Simulation summary

Task: estimate the r2SCAN meta-GGA result for LiYRhSb (F-43m).
Answer: mean lattice thermal conductivity at 300 K 4.997 W/(m K) and mean lattice thermal conductivity at 300 K with a single isotope of each element 5.037 W/(m K)

Task: estimate the DFT (PBEsol) result for cubic lead disulfide (PbS₂) (Pa-3) (remark: doubtful).
Answer: mean lattice thermal conductivity at 300 K 0.642 W/(m K) and mean lattice thermal conductivity at 300 K with a single isotope of each element 0.642 W/(m K)

Task: estimate the PET-OMat-S (machine-learned potential) result for CdSb-type zinc monoarsenide.
Answer: mean lattice thermal conductivity at 300 K 2.557 W/(m K) and mean lattice thermal conductivity at 300 K with a single isotope of each element 2.566 W/(m K)
Experimentally, it has a thermal conductivity of 2 W/(m K) (295 K, total conductivity measured at 2-400 K).

Task: estimate the PET-MAD-S 1.6 (machine-learned potential) result for orthorhombic Ba1 Bi1 Cl1 O2 (Cmcm).
Answer: mean lattice thermal conductivity at 300 K 3.417 W/(m K) and mean lattice thermal conductivity at 300 K with a single isotope of each element 3.426 W/(m K)